formula	space group	system	functional	remark	result	measured
AgInS$_2$	R$\bar{3}$m	-	PBEsol	-	lowest zone-center optical phonon frequency (negative if imaginary) 76.12 cm^-1	-
TlAlPAs	P3m1	on the lattice of InAlPAs	PBEsol	-	lowest zone-center optical phonon frequency (negative if imaginary) 37.06 cm^-1	-
HfMoCP	P3m1	-	PBEsol	-	lowest zone-center optical phonon frequency (negative if imaginary) 131.1 cm^-1; phonon-limited in-plane resistivity ρ$_{ab}$ at room temperature 36.64 μΩ-cm; c-axis electron-phonon resistivity at room temperature 282.0 μΩ-cm; λ 0.452; conduction-electron mean free path at room temperature 3.555 nm	-
CaCd2P2	P-3m1	-	PBEsol	-	lowest zone-center optical phonon frequency (negative if imaginary) 76.08 cm^-1; lattice thermal conductivity at room temperature, averaged over x, y and z 3.545 W/m·K; κ$_{lat}$ ⊥ c at room temperature 3.810 W/m·K; lattice contribution to the c-axis thermal conductivity at room temperature 3.015 W/m·K; mean κ$_{lat}$ of the monoisotopic crystal at room temperature 3.595 W/m·K	-
rhombohedral AlF$_3$	-	at 10 GPa	PBEsol	-	lowest zone-center optical phonon frequency (negative if imaginary) 207.2 cm^-1; lattice thermal conductivity at room temperature, averaged over x, y and z 26.81 W/m·K; κ$_{lat}$ ⊥ c at room temperature 22.43 W/m·K; lattice contribution to the c-axis thermal conductivity at room temperature 35.58 W/m·K; mean κ$_{lat}$ of the monoisotopic crystal at room temperature 26.81 W/m·K	AlF3 (phase not stated): thermal conductivity 0.31 W/(m K) (cross-plane, 0.194-0.544 um film on sapphire)
Hg$_3$ZnTe$_4$	P$\bar{4}$m2	-	PET-OMAD-S (machine-learned potential)	-	lowest zone-center optical phonon frequency (negative if imaginary) 13.47 cm^-1	-
CdP$_2$O$_6$	P$\bar{3}$1m	-	PET-OMat-S (machine-learned potential)	-	lowest zone-center optical phonon frequency (negative if imaginary) 130.6 cm^-1; lattice thermal conductivity at room temperature, averaged over x, y and z 14.07 W/m·K; κ$_{lat}$ ⊥ c at room temperature 18.45 W/m·K; lattice contribution to the c-axis thermal conductivity at room temperature 5.320 W/m·K; mean κ$_{lat}$ of the monoisotopic crystal at room temperature 14.25 W/m·K	-
BeZnS$_2$	P3m1	-	PBE	-	lowest zone-center optical phonon frequency (negative if imaginary) 111.0 cm^-1	-
LiAuSn	P6$_3$/mmc	-	PBEsol	-	lowest zone-center optical phonon frequency (negative if imaginary) 31.16 cm^-1	-
NbMoN	P3m1	-	PET-OMat-S (machine-learned potential)	-	lowest zone-center optical phonon frequency (negative if imaginary) 134.3 cm^-1	-
tetragonal YC2	I4/mmm	-	r²SCAN	-	lowest zone-center optical phonon frequency (negative if imaginary) 328.1 cm^-1	-
hcp Re	P63/mmc	-1.2% biaxial strain in the (0001) plane	PBEsol	-	lowest zone-center optical phonon frequency (negative if imaginary) 96.01 cm^-1; phonon-limited in-plane resistivity ρ$_{ab}$ at room temperature 12.18 μΩ-cm; c-axis electron-phonon resistivity at room temperature 8.587 μΩ-cm; λ 0.642; conduction-electron mean free path at room temperature 6.263 nm	unstrained Re (P63/mmc): electron–phonon coupling constant 0.46 (by McMillan's formula); unstrained Re (hcp, P63/mmc): resistivity 21.02 μΩ cm (single crystal, in the basal plane, 300 K), resistivity 17.63 μΩ cm (single crystal, along c, 300 K)
hcp Ag	P63/mmc	+1% biaxial strain in the (0001) plane, other dimensions held	PBEsol	-	lowest zone-center optical phonon frequency (negative if imaginary) 72.34 cm^-1; phonon-limited in-plane resistivity ρ$_{ab}$ at room temperature 2.215 μΩ-cm; c-axis electron-phonon resistivity at room temperature 2.050 μΩ-cm; λ 0.152; conduction-electron mean free path at room temperature 40.85 nm	unstrained Ag (Fm-3m): resistivity 1.59 μΩ cm (DC), resistivity 1.63 μΩ cm (bulk), electron–phonon coupling constant 0.1 (point-contact (transport-like) lambda, free-electron model, point-contact spectroscopy)
HfMoN$_2$	P$\bar{6}$m2	-	r²SCAN	-	lowest zone-center optical phonon frequency (negative if imaginary) 97.47 cm^-1	-
cristobalite-type BPO$_4$	I$\bar{4}$	-	PBE	-	lowest zone-center optical phonon frequency (negative if imaginary) 228.4 cm^-1	-
NbRuPtAl	P4mm	-	PBEsol	-	lowest zone-center optical phonon frequency (negative if imaginary) 101.3 cm^-1	-
ZrTaAl2	P4/mmm	-	LDA	-	lowest zone-center optical phonon frequency (negative if imaginary) 104.3 cm^-1	-
TiCuCoAl	P4mm	-	PBEsol	-	lowest zone-center optical phonon frequency (negative if imaginary) 149.3 cm^-1	-
AlPN2	P-4m2	-	PBEsol	-	lowest zone-center optical phonon frequency (negative if imaginary) -414.7 cm^-1	-
LiNbO2	P63/mmc	-	PBEsol	-	lowest zone-center optical phonon frequency (negative if imaginary) 70.57 cm^-1; lattice thermal conductivity at room temperature, averaged over x, y and z 22.36 W/m·K; κ$_{lat}$ ⊥ c at room temperature 31.03 W/m·K; lattice contribution to the c-axis thermal conductivity at room temperature 5.030 W/m·K; mean κ$_{lat}$ of the monoisotopic crystal at room temperature 22.75 W/m·K	-
WMoN	R3m	-	PET-OMat-S (machine-learned potential)	-	lowest zone-center optical phonon frequency (negative if imaginary) 140.9 cm^-1	-
wurtzite ZnS	P63mc	-0.8% biaxial strain in the (0001) plane	PBEsol	-	lowest zone-center optical phonon frequency (negative if imaginary) 68.36 cm^-1; lattice thermal conductivity at room temperature, averaged over x, y and z 43.75 W/m·K; κ$_{lat}$ ⊥ c at room temperature 43.22 W/m·K; lattice contribution to the c-axis thermal conductivity at room temperature 44.81 W/m·K; mean κ$_{lat}$ of the monoisotopic crystal at room temperature 50.33 W/m·K	unstrained ZnS (phase not stated): thermal conductivity 0.27 W/(cm K), or 27 W/(m K) (300 K, pulse method); unstrained ZnS (wurtzite, P63mc): thermal conductivity 27 W/(m K) (in the basal plane); unstrained ZnS (zincblende, F-43m): thermal conductivity 26.5 W/(m K) (273 K)
CaC2-type BaO$_2$	-	-2.4% biaxial strain in the (001) plane	vdW-DF2	-	lowest zone-center optical phonon frequency (negative if imaginary) 142.5 cm^-1	-
AuAg$_2$In	P$\bar{6}$m2	-	r²SCAN	-	lowest zone-center optical phonon frequency (negative if imaginary) 47.29 cm^-1; phonon-limited in-plane resistivity ρ$_{ab}$ at room temperature 8.221 μΩ-cm; c-axis electron-phonon resistivity at room temperature 8.070 μΩ-cm; λ 0.352; conduction-electron mean free path at room temperature 14.88 nm	-
L1₁-ordered PtCu	-	+3% uniaxial strain along [0001]	PBEsol	-	lowest zone-center optical phonon frequency (negative if imaginary) 102.6 cm^-1; phonon-limited in-plane resistivity ρ$_{ab}$ at room temperature 3.008 μΩ-cm; c-axis electron-phonon resistivity at room temperature 4.632 μΩ-cm; λ 0.156; conduction-electron mean free path at room temperature 25.52 nm	-
zinc-blende AlP	F-43m	-1% uniaxial strain along [111]	PBEsol	-	lowest zone-center optical phonon frequency (negative if imaginary) 437.0 cm^-1; lattice thermal conductivity at room temperature, averaged over x, y and z 85.33 W/m·K; κ$_{lat}$ ⊥ c at room temperature 86.14 W/m·K; mean κ$_{lat}$ of the monoisotopic crystal at room temperature 85.33 W/m·K	unstrained AlP (cubic, F-43m): thermal conductivity 92 W/(m K); unstrained AlP (zincblende, F-43m): thermal conductivity 0.9 W/(cm K), or 90 W/(m K)
GaB5N6	P-62m	-	GFN1-xTB (tight binding)	doubtful: it relaxed to a cell whose proportions differ from the given one's by over 8%	lowest zone-center optical phonon frequency (negative if imaginary) -131.3 cm^-1	-
Cd$_2$HfSiN$_4$	Pc	-	SevenNet-0 (machine-learned potential)	-	lowest zone-center optical phonon frequency (negative if imaginary) 77.47 cm^-1	-
L12 ScGa3	Pm-3m	-	PBE	-	lowest zone-center optical phonon frequency (negative if imaginary) 128.1 cm^-1	-
Hf$_2$CuAl	P4/mmm	-	PET-OMat-S (machine-learned potential)	-	lowest zone-center optical phonon frequency (negative if imaginary) 85.43 cm^-1	-
CaZn$_2$P$_2$	P$\bar{3}$m1	-	PBEsol	-	lowest zone-center optical phonon frequency (negative if imaginary) 92.78 cm^-1; lattice thermal conductivity at room temperature, averaged over x, y and z 6.786 W/m·K; κ$_{lat}$ ⊥ c at room temperature 7.673 W/m·K; lattice contribution to the c-axis thermal conductivity at room temperature 5.013 W/m·K; mean κ$_{lat}$ of the monoisotopic crystal at room temperature 7.011 W/m·K	thermal conductivity 3.3 W/(m K) (295 K, experimental lattice thermal conductivity)
hexagonal InGaO$_3$	P6$_3$/mmc	at 6 GPa	PBEsol	-	lowest zone-center optical phonon frequency (negative if imaginary) 83.97 cm^-1; lattice thermal conductivity at room temperature, averaged over x, y and z 23.83 W/m·K; κ$_{lat}$ ⊥ c at room temperature 23.85 W/m·K; lattice contribution to the c-axis thermal conductivity at room temperature 23.81 W/m·K; mean κ$_{lat}$ of the monoisotopic crystal at room temperature 23.94 W/m·K	-